{"compound": "Co59Zr20Fe15B6 glass", "method": "r2SCAN", "remark": "a learned potential made the glass", "vibrational specific heat (harmonic, T = 100 K) [J g⁻¹ K⁻¹]": 0.227, "vibrational specific heat (harmonic, T = 150 K) [J g⁻¹ K⁻¹]": 0.299, "vibrational specific heat (harmonic, T = 200 K) [J g⁻¹ K⁻¹]": 0.335, "vibrational specific heat (harmonic, T = 250 K) [J g⁻¹ K⁻¹]": 0.356, "vibrational specific heat (harmonic, T = 300 K) [J g⁻¹ K⁻¹]": 0.369, "vibrational specific heat (harmonic, T = 400 K) [J g⁻¹ K⁻¹]": 0.382}
{"compound": "β-PtI2", "space_group": "P21/c", "system": "(100) surface, ending in I over Pt, I and I, from the bulk band edges", "method": "HSE06", "surface electron affinity χ [eV]": 4.1}
{"compound": "Sc2Pt2Al3Si", "space_group": "Cm", "method": "r2SCAN", "avg. Im ε_inter for λ from 800 to 2500 nm": 25}
{"compound": "Lu3MgCu4Sn4", "space_group": "P-43m", "method": "r2SCAN", "E_form [eV/atom]": -0.5}
{"compound": "Hf2ZrTiO8", "space_group": "Cmm2", "system": "+2.4% biaxial strain in the (001) plane", "method": "PBEsol", "E_strained − E_unstrained [meV atom⁻¹]": 14.93, "average in-plane normal stress (+ tensile, − compressive) [GPa]": 8.021}
{"compound": "CaGa4O7", "space_group": "No. 15", "system": "under uniaxial strain of +0.8% in the [100] direction", "observed": "unstrained CaGa4O7 (C2/c): volume = 13.36 Å³/atom (diffraction)", "method": "r2SCAN", "mean atomic volume [Å3/atom]": 14}
{"compound": "Ba3P14", "space_group": "P21/c", "system": "electrons", "method": "r2SCAN+SOC", "max. power factor/τ (T = 300 K) [×10¹⁰ W/(m K² s)]": 14, "max. power factor/τ (T = 600 K) [×10¹⁰ W/(m K² s)]": 23, "max. power factor/τ (T = 900 K) [×10¹⁰ W/(m K² s)]": 27}
{"compound": "Ni9CuGe2", "space_group": "No. 123", "method": "r2SCAN", "color coordinate L*": 85, "CIE a*": -1, "CIELAB b*": 2, "C* (CIELAB color)": 2}